Compound	Space group	System	expt.	Theory	Remark	Result
HfSnS2Se2	P2/m	two-dimensional structure, 4 layers	-	PET-OMAD-S+D3(BJ) (machine-learned potential)	-	cleavage energy 0.6 J/m2
BaSr2NiO4	Immm	-	-	r2SCAN+U+rVV10	-	volume 16 Å³/atom
SrBeGe	P4/nmm	-	-	r2SCAN	-	density 4.40 g/cm³; energy above competing phases 105 meV/atom; cohesive energy 3.53 eV/atom; states at Fermi level 0.08 per eV per atom
body-centered cubic Nb	-	(211) face	work function = 4.45 eV ((211) face)	r2SCAN	-	work function 3.8 eV
Na2SnCl6	P-31m	(0001) face, another cut	-	r2SCAN+rVV10	may be polar	surface energy 0.7 J/m2
Ni3Sn-type CeAl3	-	-	-	PBE	-	volume 21 Å³/atom
cubic KTaO3	-	-	density = 6.97 g/cm³ (perovskite)	r2SCAN+rVV10	-	density 7.05 g/cm³; energy above competing phases -95 meV/atom; cohesive energy 6.55 eV/atom
ordered Hf0.5Zr0.5S2	C2/m	two-dimensional structure, 1 layer	-	CHGNet 0.3.0+D3(BJ) (machine-learned potential)	-	cleavage energy 0.4 J/m2
spinel MnFe2O4	-	start: r²SCAN	-	spin-polarised G0W0@r2SCAN (with PBEsol+U's spin-orbit coupling added)	-	splitting of the conduction edge between the spins by G0W0 from r2SCAN with spin-orbit coupling 2.12 eV; margin from the conduction edge up to the lowest empty d level by G0W0 from r2SCAN with spin-orbit coupling 0.00 eV
Cs4NaLiSb2Cl12	I4/mmm	-	-	PBEsol	-	energy of formation -1.6 eV/atom
MgFe2Ga2N5	C2	-	-	r2SCAN	-	largest atomic moment 3.31 μB; magnetisation 0.10 T; lead of parallel spins over the best other order -293 meV per magnetic atom
NbVO5	Cm	+1.6% biaxial strain in the (001) plane	-	GW (G0W0@PBE)	-	calculated smallest direct gap 3.293 eV
Sc3AlC4	Immm	-	-	r2SCAN	-	density 3.77 g/cm³; cohesive energy 6.33 eV/atom; states at Fermi level 0.22 per eV per atom
CsCl-type OsAl	-	(100) face	-	r2SCAN	-	surface energy 2.9 J/m2
Pr2BeSiB6	Amm2	-	-	PBE	4f levels left out	calculated band gap 0.0 eV
KCO3	P-1	-	-	PBEsol	-	energy of formation -1.5 eV/atom
YCd2	P6/mmm	-	-	a learned potential, Reuss's bound at 300 K, on a structure that the potential relaxed and DFT didn't	-	Reuss bulk modulus at 300 K by a learned potential 57.7 GPa
HfSn4S10	C2/m	two-dimensional structure, 1 layer	-	MACE-MPA-0+D3(BJ) (machine-learned potential)	-	cleavage energy 0.4 J/m2
Pr3Lu2Au4	P63/mcm	-	-	r2SCAN	-	density 11.18 g/cm³; states at Fermi level 0.815 per eV per atom
WC-type NbN	-	+1% biaxial strain in the (11-20) plane	-	PET-OMAD-S (machine-learned potential)	-	lowest optical phonon at the zone centre (negative if imaginary) 486.7 cm⁻¹
KAgBr3	C2/m	-	-	r2SCAN+rVV10	-	density 4.35 g/cm³; energy above competing phases 9 meV/atom; cohesive energy 2.71 eV/atom; states at Fermi level 0.20 per eV per atom
LiHf2N3	Cmcm	-	-	r2SCAN	-	density-of-states mass of the electrons 1.047 mₑ; electron mass in the lightest direction 0.23 mₑ; electrons' distance to the next band at their edge 1.74 eV; density-of-states mass of the holes 2.22 mₑ; hole mass in the lightest direction 0.178 mₑ; holes' distance to the next band at their edge 0.83 eV
type-I clathrate Ba4Ag3Si20	-	-	-	r2SCAN	-	net moment 0.0 μB/atom
orthorhombic MnFeP	Pnma	-	-	r2SCAN	-	density 6.78 g/cm³; energy above competing phases 36 meV/atom; cohesive energy 4.26 eV/atom; states at Fermi level 0.19 per eV per atom
VReBr6	Pnnm	-	-	r2SCAN+U+rVV10	-	calculated band gap 1.2 eV
K2WP2	Ibam	-	-	r2SCAN+rVV10	-	density 3.88 g/cm³; cohesive energy 3.94 eV/atom
Na4SnSb3	Amm2	-	-	r2SCAN+rVV10	-	width of the clear window above the lowest plasmon 1.86 eV; width of the hyperbolic range of photon energy 1.20 eV; chroma C* 5; lightness L* 78; redness a* 0.00; yellowness b* -5
PbGeBr2Cl2	Pm	-	-	r2SCAN+rVV10	-	lowest optical vibration at Γ 33 cm⁻¹; highest vibration at Γ, with the longitudinal shift 271 cm⁻¹; total width of the hyperbolic ranges 165 cm⁻¹; lowest polar vibration 43 cm⁻¹
MgNiGeO4	Imma	-	-	r2SCAN+U	-	largest atomic moment 1.67 μB; magnetisation 0.00 T; lead of parallel spins over the best other order -98 meV per magnetic atom
LaMnCo4	Cmmm	-	-	r2SCAN	-	energy of formation 0.0 eV/atom
TiNi	P4/nmm	-	-	PBE	-	density of states within about 0.2 eV of the Fermi level 1.230 states/eV per atom; mean Fermi velocity 2.171 10⁵ m/s
Pb3CdTe4	R-3m	-	-	PBEsol	-	shear modulus (Hill average) 19.35 GPa; Young's modulus (Hill average) 51.14 GPa; elastic constant C11 72.28 GPa; elastic constant C12 33.45 GPa; elastic constant C13 38.05 GPa